Computed values

Within r2SCAN, RbRhF4 (C2/c) is found to have an average volume per atom of 15 Å^3/atom.

Within MACE-MPA-0+D3(BJ) (machine-learned potential), ZnIn2S4 (Cm) is found to have an average volume per atom of 23 Å^3/atom. In experiments on ZnIn2S4 (R3m), the volume is 22.90 Å³/atom (diffraction).

Within OFR2, MnFeCo2 (Pmm2) is found to have an average volume per atom of 10 Å^3/atom.

Within r2SCAN, Cu2Ga2TeS3 (C2) is found to have an average volume per atom of 21 Å^3/atom.

Mg2Pd3Ga (Cmmm) was studied in r2SCAN, where its average volume per atom equals 15 Å^3/atom.

NiPt5Cu4Ga2 (C2/m) (under 8 GPa) was studied in HSE06, where its average volume per atom equals 13 Å^3/atom.

B7NP6 (I-4m2) was studied in PBEsol, where its average volume per atom equals 11 Å^3/atom.

Rb3Tb3ZrS8 (R-3m) was studied in r2SCAN+rVV10, where its average volume per atom equals 28 Å^3/atom.

Within r2SCAN, Na3Cd2RhO6 (C2/m) is found to have an average volume per atom of 12 Å^3/atom.

Within r2SCAN, Y4Au2In5 (P2/m) is found to have an average volume per atom of 25 Å^3/atom.

HfZrAuZn (P4mm) was studied in PBEsol, where its average volume per atom equals 18 Å^3/atom.

Cs2WO2S2 (C2/c) (-1.5% isotropic strain within the (001) plane) was studied in PET-OMat-S (machine-learned potential), where its average volume per atom equals 31 Å^3/atom.